First-principles data

| Crystal | Symmetry | System | Method | Remark | Result | lab value |
|---|---|---|---|---|---|---|
| HfIr6Al5 | Immm | - | DFT-r2SCAN | - | DOS(E_F) (with SOC) 0.25 per eV per atom; cohesive energy including spin-orbit coupling 6.18 eV atom⁻¹ | - |
| Sr5PbTe6 | P-31m | - | N12 | - | incompressibility 34 GPa | - |
| Y3Rh9Ga3Si2 | P-62m | - | DFT-r2SCAN | - | NN Rh–Si separation 2.37 Å; NN Rh–Ga separation 2.60 Å; NN Y–Rh separation 2.80 Å | - |
| MnAuGa | P63/mmc | - | MS-PBEl | doubtful: it includes the strain energy of another functional's geometry | E_form -0.29 eV atom⁻¹ | - |
| Ca4Te3S | P2/c | - | r²SCAN+rVV10 | - | electron band mass 0.39 m_0 | - |
| InP | - | P-site N next to In-site Mg | DFT-HSE06 | - | total magnetic moment in charge state -1 0 Bohr magnetons | - |
| NaCl-type ZrS | - | - | DFT-r2SCAN | - | volume 17.8 Å³ per atom | ZrS (P4/nmm): volume = 19.88 Å³/atom (diffraction) |
| Sc2Fe3Co | P63/mmc | - | DFT-r2SCAN | - | main component V_zz of the EFG tensor at Sc -0.74 ×10²¹ V/m²; Sc-site field-gradient asymmetry parameter 0.00; absolute value of the nuclear quadrupole coupling constant of scandium 3.94 MHz; frequency of the uppermost Sc NQR line 0.843 MHz; main component V_zz of the EFG tensor at Fe -6.09 ×10²¹ V/m²; Fe-site field-gradient asymmetry parameter 0.06 | - |
| BaSi2O4(OH)2·2H2O | P21/c | - | DFT-HSE06 | - | calculated smallest direct gap 7.02 eV; calculated SOC-corrected band gap 7.02 eV | - |
| Al5P4Sb | R3m | - | DFT-PBEsol | - | θ_D from elastic constants 428.7 K | - |
| Sr2LuRuO6 | P21/c | at T = 300 K | DFT-r2SCAN | - | 50% thermal conductivity accumulation frequency at 100 nm grain size 73 1/cm; 90% thermal conductivity accumulation frequency at 100 nm grain size 202 1/cm | - |
| MgPbSe2(100) slab | C2/m | d_slab = 10.1 Å | HSE12 | - | calculated smallest direct gap 1.287 eV | - |
| CsSrNbSe4 | P21/m | - | r²SCAN+rVV10 | - | E_form -1.50 eV atom⁻¹ | - |
| CsAuBr6 | P-1 | - | r²SCAN+rVV10 | - | electron DOS effective mass 2.7 m_0; effective density of states in the conduction band at 300 K 1.1e+20 per cm³; energy offset of the second conduction band from the first 0.85 eV; hole mass 2.7 m_0; DOS effective mass m*_DOS (holes) 4.2 m_0; effective density of states in the valence band at 300 K 2.1e+20 per cm³ | - |
| Sc2Pd3Zn2 | C2/m | - | DFT-r2SCAN | - | 400–700 nm absorption cross section per volume of a sphere in water in the small-particle limit 24 μm²/μm³; 700–1350 nm absorption cross section per volume of a sphere in water in the small-particle limit 5.8 μm²/μm³ | - |
| KZnPuTe3 | Cmcm | - | r²SCAN+rVV10 | - | average K Bader charge 0.82 e; average Zn Bader charge 0.51 e; average Pu Bader charge 1.59 e; average Te Bader charge -0.97 e | - |
| Hf2Mn2Si2C | C2/m | - | r²SCAN + SOC | - | magnetocrystalline anisotropy K 1.25 MJ/m³; magnetocrystalline anisotropy (MCA) 0.37 meV per magnetic atom | - |
| Cs2RuTe3O12 | R-3m | - | DFT-r2SCAN | - | magnitude of the Ru spin magnetic moment with spin-orbit coupling 1.14 Bohr magnetons | - |
| Rb2Gd4Cu4S9 | C2/m | - | DFT-r2SCAN | without LO-TO splitting | highest Γ-point phonon frequency 329 1/cm | - |
| CoPdP | P4/nmm | neutral Co vacancy defect, Co-rich limit | DFT-r2SCAN | - | defect formation energy without geometry optimisation 1.26 eV; change in total magnetic moment 0.0 Bohr magnetons | - |
| MgNb2O5 | Cmcm | lattice parameters set to MgTi2O5 values | DFT-HSE06 | - | calculated energy band gap 1.23 eV | - |
| TiMoN | P4/nmm | - | PBEsol+DMFT | - | maximum long-time d-shell magnetic moment in the paramagnetic phase 0.095 Bohr magnetons; maximum equal-time d-shell moment 1.731 Bohr magnetons; quasi-particle mass in units of the bare band mass 1.130 | - |
| Ba2BiCuS5 | Cmc21 | - | DFT-HSE06 | - | magnitude of the largest Cu magnetic moment within atomic spheres 0.52 Bohr magnetons; magnitude of the largest S magnetic moment within atomic spheres 0.34 Bohr magnetons | - |
| BaAg2TiF8 | P2/m | - | DFT-r2SCAN | - | 4d orbital population per Ag atom (occupied states) 9.9; centroid of the occupied Ag 4d PDOS (E_VBM = 0) -1.06 eV; 5p orbital population per Ba atom (occupied states) 5.9; centroid of the occupied Ba 5p PDOS (E_VBM = 0) -10.93 eV; 3d orbital population per Ti atom (occupied states) 1.7; centroid of the occupied Ti 3d PDOS (E_VBM = 0) -5.65 eV | - |
| Sc4Ni2C5 | Pmm2 | - | DFT-r2SCAN | - | CIELAB lightness 73; redness (a*) -1; color parameter b* 7; C* 7 | - |
| CuHg2AlSe4 | I-4 | - | HSE06 + SOC | - | Seebeck coefficient at zero doping and T = 600 K -521 μV K⁻¹; Seebeck coefficient at zero doping and T = 900 K -336 μV K⁻¹ | - |
| C9H14Cl6N2O4 | P21 | - | r²SCAN+rVV10 | - | energy offset between the first and second valence bands 0.00 eV | - |
| K3Sc3ZrS8 | R-3m | - | DFT-r2SCAN | - | volume 24.3 Å³ per atom | - |
| Pt6AuBi | Fm-3m | - | DFT-r2SCAN | - | frequency of the lowest Γ-point optical mode (negative values denote imaginary frequencies) 50.32 1/cm | - |
| Sr4AsS2Cl | I4/mmm | - | r²SCAN+rVV10 shifted to the HSE06 gap | - | calculated blueshift of the absorption onset from the bandgap 0.08 eV; direct optical absorption onset E_onset at 10 μm⁻¹ 2.80 eV; optical absorption coefficient for vertical transitions at a wavelength of 589 nm 2.5 per μm; ideal solar conversion efficiency of a 0.5 micron thick PV cell without phonon-assisted absorption 22.7 % | - |
| amorphous Co75Si15Nb10 alloy | - | - | DFT-r2SCAN | a learned potential made the glass; some cells are partly ordered | specific heat capacity in the harmonic approximation at 500 K 0.417 kJ/(kg K); specific heat capacity in the harmonic approximation at 600 K 0.422 kJ/(kg K) | - |
| CsBrF2 | Pnnm | under 8 GPa pressure | DFT-HSE06 | - | calculated energy band gap 4.91 eV | - |